1. Cs3Cu8Se6 [#12]: DFT-r2SCAN bulk modulus B 38 GPa
2. La3Zn2In4 [#12]: DFT-r2SCAN bulk modulus B 58 GPa
3. Sr3GeN3 [R-3]: r2SCAN+rVV10 bulk modulus B 74 GPa
4. LaCr3(BO3)4 [R32]: r2SCAN+U bulk modulus B 185 GPa
5. AgAuZn2 [Fm-3m]: DFT-r2SCAN bulk modulus B 124 GPa
6. ceria (CeO2): DFT-r2SCAN bulk modulus B 192 GPa [lab value: bulk modulus 220 GPa (powder, high-pressure synchrotron X-ray diffraction)]
7. anatase TiO2 [#141]: DFT-r2SCAN bulk modulus B 199 GPa [lab value: bulk modulus 179 GPa (anatase, single crystal, 298 K, high-pressure single-crystal X-ray diffraction)]
8. MgScAlS4 [#74]: DFT-r2SCAN bulk modulus B 85 GPa
9. TiVO4 [Pm]: r2SCAN+U bulk modulus B 174 GPa
10. DyGaO3 [R3m]: DFT-r2SCAN bulk modulus B 180 GPa
11. Mn4Co5Ga [#123]: DFT-r2SCAN bulk modulus B 191 GPa
12. Ba3PtZrSe3S3 [#9]: DFT-r2SCAN bulk modulus B 42 GPa
13. Nd5Bi3 [#193]: DFT-r2SCAN bulk modulus B 58 GPa
14. Ca2CoTaO6 [P21/m]: r2SCAN+U bulk modulus B 172 GPa
15. FeNiCu2 [P4mm]: DFT-r2SCAN bulk modulus B 174 GPa
16. RbOH [P21/m]: DFT-r2SCAN bulk modulus B 21 GPa